First-principles data

Q: What does r²SCAN give for PrMo<sub>2</sub>Si<sub>2</sub>C [P4/mmm, No. 123]?
A: The field gradient Vzz (Mo) is 17.5 ×10²¹ V/m², the field gradient's asymmetry (Mo) is 0.50, the quadrupole coupling size (Mo) is 9.32 MHz, the highest NQR line (Mo) is 2.68 MHz, the field gradient Vzz (Si) is 1.36 ×10²¹ V/m² and the field gradient's asymmetry (Si) is 0.00.

Task: estimate the r2SCAN+U result for BaMoF7 [P21/c].
Answer: electrons per atom (filled shells, Ba 5p) 5.9, band centre from the valence band top (filled shells, Ba 5p) -10.00 eV, electrons per atom (filled shells, Mo 4d) 3.1, band centre from the valence band top (filled shells, Mo 4d) -5.36 eV, electrons per atom (filled shells, F 2p) 5.6 and band centre from the valence band top (filled shells, F 2p) -3.86 eV

Task: estimate the r2SCAN+rVV10 result for ScZrSb<sub>2</sub> [R-3m, No. 166].
Answer: plasma frequency 4.19 eV, rms Fermi velocity 5.51 ×10⁵ m/s, resistivity times mean free path 16.3 ×10⁻¹⁶ Ω m², lowest plasma frequency 3.79 eV, highest plasma frequency 4.38 eV and resistivity times mean free path along best axis 15.1 ×10⁻¹⁶ Ω m²

Q: What does r²SCAN give for BiAuO<sub>2</sub> [P2<sub>1</sub>/m, No. 11]?
A: The electron mass within layers is 0.53 m_e, the electron density of states mass is 0.39 m_e, the effective density of conduction states at 300 K is 6.1e+18 per cm³, the distance to the next conduction band is 1.27 eV, the hole mass is 1.0 m_e and the hole mass within layers is 0.78 m_e.

Task: estimate the r2SCAN-L result for Li2PdSb [F-43m].
Answer: volume 16.1 Å³ per atom

Q: What does r²SCAN give for tantalum at the zirconium position neighboring gallium at the zirconium position (Ta<sub>Zr</sub>–Ga<sub>Zr</sub>) in monoclinic ZrO<sub>2</sub>?
A: The transition level above valence band (0/-1) is 4.08 eV.

Task: estimate the r2SCAN+rVV10 result for SiSeS [Cmmm, No. 65] (at 300 K).
Answer: cubic forces at classical thermal displacements percent of harmonic 16, four phonon percent of heat carrying phonons scattering 21 and tunnelling percent of conductivity 1

Task: estimate the r2SCAN+U+rVV10 result for CrOCl [Pmmn, No. 59].
Answer: Curie temperature 55 K, mean field temperature 127 K, Curie Weiss temperature 127 K and magnon bandwidth 37 meV
Measurements on CrOCl (Pmmn) find a Curie-Weiss temperature of 19.2 K (from the magnetic susceptibility, on a single crystal).

Task: estimate the r²SCAN result for Th2Tl [I4/mcm].
Answer: field gradient Vzz (Th) -33.3 ×10²¹ V/m², field gradient's asymmetry (Th) 0.90, quadrupole coupling size (Th) 2507 MHz, highest NQR line (Th) 674 MHz, field gradient Vzz (Tl) 33.3 ×10²¹ V/m² and field gradient's asymmetry (Tl) 0.00

Task: estimate the r2SCAN+U result for La2NiTiO6 [P21/c].
Answer: volume 12.2 Å³ per atom

Q: What does PBEsol give for Si<sub>3</sub>Ni<sub>2</sub> [Immm, No. 71] (on the lattice of Al3Ni2) (remark: without LO-TO splitting)?
A: The highest zone-center phonon is 275 cm⁻¹.

Task: estimate the r²SCAN result for Ca<sub>3</sub>Zn<sub>2</sub>Al<sub>7</sub> [R-3m, No. 166].
Answer: wavelength (dip in reflectance) 410 nm and reflectance (dip in reflectance) 61 %

Task: estimate the r2SCAN+U result for CuCoO<sub>2</sub> delafossite (at 600 K).
Answer: lattice thermal conductivity 47 W/(m K), isotopically pure lattice thermal conductivity 48 W/(m K), lattice thermal conductivity in 100 nm grains 27 W/(m K), lattice thermal diffusivity 12 mm²/s, isochoric heat capacity 3.82 MJ/(m³ K) and heat capacity weighted anharmonic linewidth percent of frequency 4.5

Task: estimate the WC result for Ti<sub>3</sub>Sn [Pm-3m, No. 221] (+1.6% biaxial strain in the (001) plane, other dimensions held).
Answer: density of states within about 0.2 eV of the Fermi level 1.500 states/eV per atom, mean Fermi velocity 1.955 10⁵ m/s, energy relative to the unstrained cell 5.486 meV/atom and mean in-plane stress, positive in tension 3.758 GPa

Task: estimate the r²SCAN result for Ca<sub>3</sub>Mg<sub>7</sub>Ag<sub>2</sub> [R-3m, No. 166].
Answer: unscreened plasma energy of free electrons 4.78 eV, least unscreened plasma energy over polarisations 4.52 eV, lowest plasmon 9.30 eV, plasmonic quality −ε1/ε2 at 633 nm 2.5, sunlight absorbed by an opaque piece 19 % and daylight through a 10 nm film 47 %

Q: What does r2SCAN+rVV10 give for sylvanite AgAuTe<sub>4</sub>?
A: The mean Bader basin volume (Ag) is 21.5 Å³, the mean Bader basin volume (Au) is 23.9 Å³ and the mean Bader basin volume (Te) is 31.2 Å³.

Task: estimate the r²SCAN result for Zr2Pd4Al3 [C2/m].
Answer: resistivity times mean free path along worst axis 22.8 ×10⁻¹⁶ Ω m²

Task: estimate the r2SCAN with spin–orbit coupling result for LaCuOTe [P4/nmm, No. 129].
Answer: undoped conductivity over relaxation time (a, 600 K) 1.5e-05 ×10¹⁸ per Ω m s, undoped conductivity over relaxation time (a, 900 K) 0.0020 ×10¹⁸ per Ω m s, undoped conductivity over relaxation time (c, 600 K) 2.3e-06 ×10¹⁸ per Ω m s and undoped conductivity over relaxation time (c, 900 K) 0.00035 ×10¹⁸ per Ω m s

Q: What does r²SCAN give for ZrVSi [P4/nmm, No. 129]?
A: The plasma frequency is 3.35 eV, the rms Fermi velocity is 4.01 ×10⁵ m/s, the resistivity times mean free path is 18.7 ×10⁻¹⁶ Ω m², the lowest plasma frequency is 2.30 eV, the highest plasma frequency is 3.77 eV and the resistivity times mean free path along best axis is 15.0 ×10⁻¹⁶ Ω m².

Task: estimate the r2SCAN shifted to the HSE06 gap result for Chevrel-phase ThMo<sub>6</sub>S<sub>8</sub>.
Answer: calculated onset above band gap 0.19 eV, onset of direct absorption at 10 per μm 1.69 eV, direct absorption at 589 nm 22 per μm and efficiency of an ideal solar cell 0.5 μm thick by direct absorption 26.2 %

Q: What does r2SCAN+D4 give for Rh2O3(II)-type In<sub>2</sub>O<sub>3</sub> (+1.5% uniaxial strain along [010], other dimensions held)?
A: The lowest optical phonon at the zone centre (negative if imaginary) is 96.79 cm⁻¹, the mean electronic relative permittivity is 4.722 and the long-wavelength refractive index (mean over directions) is 2.173.
As measured, unstrained In2O3 (Ia-3) has an electronic permittivity of 4.08 (single crystal) and a refractive index of 2.1.

Q: What does MACE-MPA-0 (machine-learned potential) give for Ni5Al [Cmmm] (-4.5% uniaxial strain along [001], other dimensions held)?
A: The lowest optical phonon at the zone centre (negative if imaginary) is 168.9 cm⁻¹.

Task: estimate the r2SCAN+rVV10 result for AlIrCl<sub>6</sub> [C2, No. 5].
Answer: electron mass within layers 5.2 m_e, electron density of states mass 11 m_e, effective density of conduction states at 300 K 8.5e+20 per cm³, distance to the next conduction band 0.06 eV, hole mass 2.8 m_e and hole mass within layers 2.8 m_e

Q: What does r2SCAN+rVV10 give for WMo2S6 [P3m1]?
A: The non-polar reference's energy above the crystal is 98.1 meV/atom.